Computed values

| Crystal | Space group | Method | Remark | Result | measured |
|---|---|---|---|---|---|
| PbO$_{2}$ | Pbca | r2SCAN | - | average volume per atom 14.7 Å³/atom | PbO2 (P42/mnm): volume = 13.87 Å³/atom (diffraction) |
| Y$_{3}$Co$_{2}$In | P4/mmm | r2SCAN | metallic, and in good metals electrons carry most of the heat | K/G 1.56; compressional wave velocity 4.53 km/s; shear sound velocity 2.66 km/s; Debye velocity 2.95 km/s; Debye temperature θ$_{D}$ 314 K; κ$_{ph}$,min 0.70 W/m-K | - |
| WMoO$_{4}$ | Cmmm | r²SCAN+U | - | vibrational Helmholtz free energy at 50 K 71 meV atom⁻¹; vibrational Helmholtz free energy at 100 K 70 meV atom⁻¹; vibrational Helmholtz free energy at 200 K 62 meV atom⁻¹; vibrational Helmholtz free energy at 298 K 48 meV atom⁻¹; vibrational Helmholtz free energy at 600 K -32 meV atom⁻¹; vibrational Helmholtz free energy at 1000 K -192 meV atom⁻¹ | - |
| hcp Sc | P6$_{3}$/mmc | PBE+D3 | - | average volume per atom 23.5 Å³/atom | volume = 24.81 Å³/atom (diffraction) |